crystal	symmetry	system	theory	volume [Å3/atom]	measured
CdFe₂SiO₆	P1̄	-	GGA-PBE	13	-
ordered Ga₀.₂₅Sc₀.₇₅N	R3̄m	-	GGA-PBEsol	11	-
ZnO	F4̄3m	P = 4 GPa	Tersoff (force field)	11	ZnO (P63mc) at ambient pressure: volume = 11.90 Å³/atom (298 K, diffraction)
BaNb2O3N2	C2/m	-	r²SCAN+rVV10	14	-
CuBe3BS5	C2221	-	r²SCAN	14	-
Sr₄BN₃F₂	R3̄m	-	r²SCAN+rVV10	18	-
LiMgP	P4̄3m	-	HSEsol	18	-
L12 PdCu₃	-	(001) plane strained biaxially by -0.8%	MEAM (force field)	12	unstrained PdCu3 (Pm-3m): volume = 12.56 Å³/atom (diffraction)
BaMgGeS₄	I4̄	-	r²SCAN	27	-
CaTa₂F₁₂	P2/m	-	r²SCAN+rVV10	15	-
Y12Mg3Pd2	I4/mmm	-	r²SCAN	29	-
LaAgSi	P6̄m2	-	r²SCAN	24	-